Mo2Mn3Ni in P63/mmc; r2SCAN meta-GGA; resistivity × MFP, worst axis 28.1 ×10⁻¹⁶ Ω m²
Au₉Ga₂La₃ in Immm, #71; r2SCAN meta-GGA; ε_1 at 633 nm -9.5; optical dielectric constant (imaginary part, 633 nm) 15
K2(OH)Br in P21/m, interstitial H; r2SCAN with HSE06 band edges; transition level ε(0/+) measured from the VBM 3.42 eV; transition level ε(0/+) measured down from the CBM 1.75 eV
amorphous Ta58Ti24Si18 oxide; r2SCAN+rVV10 (remark: a learned potential made the glass); dens. 5.964 g/cc; E-modulus 84.900 GPa; mean coordination of the cations 5.220; average distance between bonded atoms 1.895 Å; formation energy per atom (E_form) -3.059 eV/atom
a-Al₂O₃-SiO₂-La₂O₃ (molar ratio 38.8:45:16.3); r2SCAN meta-GGA (remark: a learned potential made the glass); formation energy per atom (ΔE_f) -3.208 eV/atom
La₆PdRh₂Ru in R3, #146; r2SCAN meta-GGA; volume-normalised absorption cross-section of a small spherical particle in water over 400–700 nm 14 μm²/μm³; volume-normalised absorption cross-section of a small spherical particle in water over 700–1350 nm 5.3 μm²/μm³
cubic AlSb(100) with a cubic SnF₃(100) overlayer; r2SCAN+rVV10; ideal work of separation 1.15 J m⁻²; shortest nearest-neighbor distance across the interface 1.74 Å; interface dipole barrier 0.07 eV
chalcopyrite CuInTe₂, interstitial hydrogen atom; the study of a defect (r2SCAN, against HSE06's band edges); defect formation energy at mid-gap under the most favorable growth conditions 1.85 eV
CaO₁₄Si₄Ta₂ in Pmc2₁, #26; HSE06 hybrid DFT; calculated E_g^dir 5.58 eV
CrB-type BNi, ε_[010] = -4.5%, uniaxial; TM; average volume per atom 7.7 Å^3/atom [observed: unstrained BNi (Cmcm): volume 8.02 Å³/atom (diffraction)]
InSe₃Si in P3̄1m, #162; r2SCAN+rVV10; a-axis lattice thermal conductivity at 300 K (r2SCAN, phonon BTE) 4.26 W m⁻¹ K⁻¹; κ_lat,b (300 K, BTE, r2SCAN) 4.26 W m⁻¹ K⁻¹; c-axis lattice thermal conductivity at 300 K from the Boltzmann transport equation with r2SCAN 1.54 W m⁻¹ K⁻¹; κ-weighted median phonon MFP (r2SCAN, BTE, 300 K) 53.2 nm; r2SCAN-BTE orientationally averaged lattice thermal conductivity at 300 K in the isotopically pure limit 3.39 W m⁻¹ K⁻¹; 4-phonon to total scattering rate ratio for heat-carrying modes (phonon BTE, r2SCAN, 300 K) 5.3 %
Hf₇O₁₅Sr in P1, #1; r2SCAN meta-GGA; m*_DOS (electrons) 4.9 m_e; effective DOS N_c (T = 300 K) 2.7e+20 cm^-3; energy of the next conduction band above the lowest one 0.16 eV; effective hole mass 6.7 m_e; hole DOS effective mass 6.0 m_e; 300 K effective density of valence-band states N_V 3.6e+20 cm^-3